[r2SCAN+U] NiRuCl6 [R-3, no. 148]: maximum local magnetic moment = 1.65 Bohr magnetons, saturation magnetisation μ_0M_s = 0.00 T
[r2SCAN] GdIn3O6 [P-3m1, no. 164]: maximum local magnetic moment = 6.86 Bohr magnetons, saturation magnetisation μ_0M_s = 0.00 T, lowest energy among non-FM spin configurations, referenced to FM = -4 meV per magnetic atom
[r2SCAN+U] Fe2O3 [Cmc2_1, no. 36]: maximum local magnetic moment = 3.87 Bohr magnetons, saturation magnetisation μ_0M_s = 0.00 T, lowest energy among non-FM spin configurations, referenced to FM = -232 meV per magnetic atom; vs expt.: Fe2O3 (α, corundum, R-3c): ordered moment = 5 μB (for Fe, approximate, neutron diffraction); Fe2O3 (γ): saturation magnetisation = 0.524 T (298 K)
[r2SCAN+rVV10] delafossite CuFeO2: maximum local magnetic moment = 3.85 Bohr magnetons, saturation magnetisation μ_0M_s = 0.00 T, lowest energy among non-FM spin configurations, referenced to FM = -35 meV per magnetic atom; vs expt.: ordered moment = 4.4 μB (for Fe, by neutron diffraction), saturation moment per atom = 1.25 μB (delafossite, rhombohedral, powder, in a saturating field, 8 K, pulsed-field magnetization)
[r2SCAN+U] V3(P2O7)F2 [P-3m1, no. 164]: maximum local magnetic moment = 2.16 Bohr magnetons, saturation magnetisation μ_0M_s = 0.00 T, lowest energy among non-FM spin configurations, referenced to FM = -184 meV per magnetic atom
[r2SCAN] PbFe3Te3 [P2_1/m, no. 11]: maximum local magnetic moment = 3.00 Bohr magnetons, saturation magnetisation μ_0M_s = 0.00 T, absolute spin polarisation at the Fermi level = 0.0 %, lowest energy among non-FM spin configurations, referenced to FM = -14.1 meV per magnetic atom
[r2SCAN] TlCuF3 [I4/mcm]: maximum local magnetic moment = 0.72 Bohr magnetons, saturation magnetisation μ_0M_s = 0.00 T, lowest energy among non-FM spin configurations, referenced to FM = -60 meV per magnetic atom
[r2SCAN] Cu2O(SeO3) [C2/m, no. 12]: maximum local magnetic moment = 0.62 Bohr magnetons, saturation magnetisation μ_0M_s = 0.00 T; vs expt.: Cu2O(SeO3) (P213): net moment = 0.143 μB/atom (at 2 K, by SQUID magnetometry, on a single crystal); Cu2O(SeO3) (cubic chiral, P213): ordered moment = 0.92 μB (for Cu, 20 K, neutron powder diffraction)
[r2SCAN] rhombohedral LaNiO3: maximum local magnetic moment = 0.98 Bohr magnetons, saturation magnetisation μ_0M_s = 0.21 T, absolute spin polarisation at the Fermi level = 100 %, lowest energy among non-FM spin configurations, referenced to FM = 13 meV per magnetic atom
[r2SCAN+rVV10] VS2Br2 [C2/m, no. 12]: maximum local magnetic moment = 1.07 Bohr magnetons, saturation magnetisation μ_0M_s = 0.00 T, lowest energy among non-FM spin configurations, referenced to FM = -124 meV per magnetic atom
[r2SCAN] NiFe2O4 [Imma, no. 74]: maximum local magnetic moment = 3.81 Bohr magnetons, saturation magnetisation μ_0M_s = 0.32 T, lowest energy among non-FM spin configurations, referenced to FM = -277 meV per magnetic atom; vs expt.: NiFe2O4 (inverse spinel, Fd-3m): ordered moment = 4.73 μB (for Fe, octahedral B site, neutron diffraction); NiFe2O4 (spinel, Fd-3m): saturation magnetisation = 0.34 T (293 K)
[r2SCAN+U] CsMnBr3 [Pm-3m, no. 221]: maximum local magnetic moment = 4.55 Bohr magnetons, saturation magnetisation μ_0M_s = 0.00 T, lowest energy among non-FM spin configurations, referenced to FM = -27 meV per magnetic atom; vs expt.: CsMnBr3 (P63/mmc): ordered moment = 3.3 μB (for Mn, neutron diffraction)
[r2SCAN+rVV10] Cs2NaCoF6 [Fm-3m, no. 225]: maximum local magnetic moment = 3.08 Bohr magnetons, saturation magnetisation μ_0M_s = 0.00 T, lowest energy among non-FM spin configurations, referenced to FM = -1 meV per magnetic atom
[r2SCAN+U] Mn2(CO3)(SO3) [Pmc2_1, no. 26]: maximum local magnetic moment = 4.28 Bohr magnetons, saturation magnetisation μ_0M_s = 0.00 T, lowest energy among non-FM spin configurations, referenced to FM = -14 meV per magnetic atom
[r2SCAN] TiNi2Cu [P4/mmm, no. 123]: maximum local magnetic moment = 0.20 Bohr magnetons, saturation magnetisation μ_0M_s = 0.18 T, absolute spin polarisation at the Fermi level = 55 %, lowest energy among non-FM spin configurations, referenced to FM = 5.2 meV per magnetic atom
[r2SCAN+rVV10] Nb2V2O7F5 [P1, no. 1]: maximum local magnetic moment = 0.65 Bohr magnetons, saturation magnetisation μ_0M_s = 0.00 T, lowest energy among non-FM spin configurations, referenced to FM = -4 meV per magnetic atom
[r2SCAN+U] Na3Fe4O8 [R-3m, no. 166] (remark: the magnetic order is undecided): maximum local magnetic moment = 4.01 Bohr magnetons, saturation magnetisation μ_0M_s = 0.76 T, absolute spin polarisation at the Fermi level = 100 %, lowest energy among non-FM spin configurations, referenced to FM = -17 meV per magnetic atom
[r2SCAN] TlRuO4 [C2/c, no. 15]: maximum local magnetic moment = 0.86 Bohr magnetons, saturation magnetisation μ_0M_s = 0.00 T, absolute spin polarisation at the Fermi level = 0.0 %, lowest energy among non-FM spin configurations, referenced to FM = -15 meV per magnetic atom
[r2SCAN+U+rVV10] SmTbMn2O6 [P2_1/m, no. 11] (remark: 4f moments left out): maximum local magnetic moment = 3.35 Bohr magnetons, saturation magnetisation μ_0M_s = 0.81 T, lowest energy among non-FM spin configurations, referenced to FM = 4 meV per magnetic atom
[r2SCAN] Ti2TaRe [Fm-3m, no. 225]: maximum local magnetic moment = 0.46 Bohr magnetons, saturation magnetisation μ_0M_s = 0.00 T, absolute spin polarisation at the Fermi level = 0.0 %, lowest energy among non-FM spin configurations, referenced to FM = -8 meV per magnetic atom
[r2SCAN] EuPdSi [I4_1md, no. 109]: maximum local magnetic moment = 6.73 Bohr magnetons, saturation magnetisation μ_0M_s = 0.00 T, absolute spin polarisation at the Fermi level = 0.0 %, lowest energy among non-FM spin configurations, referenced to FM = -11 meV per magnetic atom
[r2SCAN+U] Li3FeO4 [Cmmm, no. 65]: maximum local magnetic moment = 2.53 Bohr magnetons, saturation magnetisation μ_0M_s = 0.00 T, absolute spin polarisation at the Fermi level = 0.0 %, lowest energy among non-FM spin configurations, referenced to FM = -5 meV per magnetic atom
[r2SCAN+U] BaCo2O4 [I-4, no. 82]: maximum local magnetic moment = 2.75 Bohr magnetons, saturation magnetisation μ_0M_s = 0.00 T
[r2SCAN] layered perovskite Sr2MoO4 [I4/mmm, no. 139]: maximum local magnetic moment = 0.85 Bohr magnetons, saturation magnetisation μ_0M_s = 0.00 T, absolute spin polarisation at the Fermi level = 0.0 %, lowest energy among non-FM spin configurations, referenced to FM = -72 meV per magnetic atom
[r2SCAN+rVV10] Eu8Cl15F [P2_1/m, no. 11] (remark: the magnetic order is undecided): maximum local magnetic moment = 6.88 Bohr magnetons, saturation magnetisation μ_0M_s = 1.15 T
[r2SCAN+rVV10] CoBO2F [C2, no. 5]: maximum local magnetic moment = 2.48 Bohr magnetons, saturation magnetisation μ_0M_s = 0.00 T, lowest energy among non-FM spin configurations, referenced to FM = -27 meV per magnetic atom
[r2SCAN] NbFe2 [Fd-3m, no. 227]: maximum local magnetic moment = 2.50 Bohr magnetons, saturation magnetisation μ_0M_s = 1.26 T, absolute spin polarisation at the Fermi level = 47 %, lowest energy among non-FM spin configurations, referenced to FM = 18.3 meV per magnetic atom
[r2SCAN] Na2Mn(SO4)F2 [P-1, no. 2]: maximum local magnetic moment = 4.17 Bohr magnetons, saturation magnetisation μ_0M_s = 0.00 T, lowest energy among non-FM spin configurations, referenced to FM = -2 meV per magnetic atom
[r2SCAN] NpVB4 [Cmmm, no. 65]: maximum local magnetic moment = 2.95 Bohr magnetons, saturation magnetisation μ_0M_s = 0.55 T, absolute spin polarisation at the Fermi level = 72 %, lowest energy among non-FM spin configurations, referenced to FM = 8 meV per magnetic atom
[r2SCAN] VN2H2 [P-3m1] (remark: the magnetic order is undecided): maximum local magnetic moment = 0.88 Bohr magnetons, saturation magnetisation μ_0M_s = 0.29 T, lowest energy among non-FM spin configurations, referenced to FM = 1 meV per magnetic atom
[r2SCAN] Sc2Co [I4/mcm, no. 140]: maximum local magnetic moment = 0.87 Bohr magnetons, saturation magnetisation μ_0M_s = 0.00 T, absolute spin polarisation at the Fermi level = 0.0 %, lowest energy among non-FM spin configurations, referenced to FM = -17 meV per magnetic atom
[r2SCAN] Mn2Ga5 [P4/mbm, no. 127] (remark: the magnetic order is undecided): maximum local magnetic moment = 2.87 Bohr magnetons, saturation magnetisation μ_0M_s = 0.58 T, absolute spin polarisation at the Fermi level = 27 %, lowest energy among non-FM spin configurations, referenced to FM = 1 meV per magnetic atom; vs expt.: ordered moment = 1.777 μB (for Mn, neutron diffraction), saturation moment per atom = 0.3871 μB (magnetisation measurement)